DFT results

a film of MgSe₂(100) [Pa3̄] on ZnGeP₂(110) [I4̄2d] was studied in r2SCAN+rVV10 with HSE06 band edges, where its valence band lineup (film measured from the substrate) equals -0.50 eV and its conduction band lineup (film measured from the substrate) equals 0.30 eV. Within r2SCAN + spin-orbit coupling, cubic Ti-Co-Os-Al compound TiCoOsAl (space group F4̄3m) is found to have a depth of the split-off band below the valence-band maximum of 0.19 eV, a spin splitting of the valence band of 17 meV, a conduction-band spin splitting Δc of 0.00 meV and a conduction-band spin-splitting coefficient α of 0.09 eV Å. V_Sr[0] in rhombohedral strontium tantalum oxide (SrTa₃O₆) (space group R3m) (periodic cell with 50 atoms) was studied in r2SCAN+SOC, where its electronic DOS in a window of about ±0.4 eV centered on the Fermi energy equals 0.384 states/eV per atom. Within PBEsol, bcc vanadium metal (biaxial ε∥ = -1%, (111) plane) is found to have an atomic volume of 12.9 Å^3/atom. When unstrained V (Im-3m) is measured, the volume is 13.73 Å³/atom (diffraction). rhombohedral cadmium(II) telluride (space group R3m) was studied in evGW0 from r2SCAN, where its minimum direct band gap (evGW0) equals 1.97 eV. Experimentally, CdTe (F-43m) has a band gap of 1.56 eV (0 K). hexagonal Pt-Zn-Ga-Al compound Pt₂Zn₄GaAl (space group P6̄m2) was studied in r2SCAN, where its average interband ε₂ between 800 and 2500 nm equals 13. Within LDA, V_Ge[0] in trigonal Mn₆BGe₂ (space group P31m) (periodic cell with 27 atoms) is found to have an electronic DOS in a window of about ±0.4 eV centered on the Fermi energy of 0.828 states/eV per atom, a spin polarization around the Fermi energy of -5.98 %, a total spin magnetic moment of the cell of 53 Bohr magnetons and a maximum site-projected spin moment of 3.459 Bohr magnetons. Within r2SCAN, rhombohedral Ni-Zn-Ga compound Ni₃ZnGa₃ (space group R3̄m) is found to have an imaginary part of the interband dielectric function at 0.5 eV of 40, an imaginary part of the interband dielectric function at 0.75 eV of 21, an imaginary part of the interband dielectric function at 1 eV of 15, an imaginary part of the interband dielectric function at 1.25 eV of 8.8, an imaginary part of the interband dielectric function at 1.5 eV of 6.5 and an imaginary part of the interband dielectric function at 2 eV of 8.2. Within r2SCAN, tetragonal barium yttrium palladium oxide (BaY₂PdO₅) (space group P4/mbm) is found to have a maximum phonon frequency of 713 cm-1, a mean phonon frequency of 287 cm-1, a Debye temperature ΘD based on the mean phonon frequency ⟨ω⟩ of 551 K, a widest gap in the phonon density of states of 119 cm-1, a zero-point energy of 53.4 meV per atom and a cv at 298 K of 0.372 kJ/(kg K). RbAuC2 (space group P4/mmm) (-3% uniaxial strain along [001]) was studied in PBEsol, where its lowest optical-branch frequency at the BZ center (negative for an imaginary mode) equals 31.14 cm-1, its mean electronic dielectric constant ε∞ equals 4.494, its long-wavelength index of refraction (isotropic average) equals 2.120 and its double refraction (ne − no) equals 1.138. Within r2SCAN, trigonal Al₂Mg₂Se₄S (space group P3̄m1) is found to have a density of 3.61 g/cc, an energy above the convex hull of competing phases of 34 meV per atom and a cohesive energy Ec of 3.88 eV/atom. rhombohedral Li-Cd-Pb compound Li₆CdPb (space group R3̄m) was studied in r2SCAN, where its free-carrier plasma energy without interband screening equals 5.20 eV, its minimum unscreened plasma energy over polarizations equals 4.57 eV, its energy of the lowest plasmon mode equals 8.92 eV, its localized surface plasmon resonance quality factor −ε1/ε2 at 633 nm equals 1.6, its solar absorptance at zero transmittance equals 31 % and its light transmittance τv of a 10 nm layer equals 60 %. tetragonal Mg-Ru-Sn compound MgRuSn (space group P4/nmm) was studied in r2SCAN, where its plasma frequency equals 2.54 eV, its Fermi velocity vF (rms) equals 3.39 ×10⁵ m/s, its ρλ equals 28.4 ×10⁻¹⁶ Ω m², its min. plasma freq. equals 1.29 eV, its plasma frequency along the direction where it is highest equals 2.98 eV and its ρλ product along the best axis equals 21.6 ×10⁻¹⁶ Ω m². Within r2SCAN, monoclinic lithium manganese hafnium selenide (Li₃Mn₂HfSe₆) (space group C2/m) is found to have a plasma frequency of 1.48 eV, a Fermi velocity vF (rms) of 2.24 ×10⁵ m/s, a ρλ of 54.5 ×10⁻¹⁶ Ω m², a min. plasma freq. of 1.31 eV, a plasma frequency along the direction where it is highest of 1.72 eV and a ρλ product along the best axis of 42.2 ×10⁻¹⁶ Ω m². Within r2SCANh, Sᵢ[0] in trigonal GaIn₇Se₆S₂ (space group P3m1) (periodic cell with 48 atoms) is found to have a calculated largest energy gap near the Fermi level of 1.513 eV and a calculated HOMO-LUMO gap of 1.513 eV. Within r2SCAN with HSE06 band edges, F_O in hexagonal Bi₃TeO₉B (space group P6₃) (crystallographic site 6c, frac. coords. [0.21, 0.75, 0.34]) is found to have a zero-phonon energy for hole capture at a centre of charge -1 of 2.19 eV, a dFC (hole capture, initial charge state -1) of 1.21 eV, an average phonon energy ⟨ħω⟩ for hole trapping at a defect of charge -1 of 47 meV, a lower limit of the Huang-Rhys parameter for hole capture at q = -1 of 26.0, a classical activation energy for non-radiative capture of a hole by the defect with charge -1 of 0.20 eV and a free-to-bound emission peak (radiative hole capture, initial q = -1) of 0.98 eV.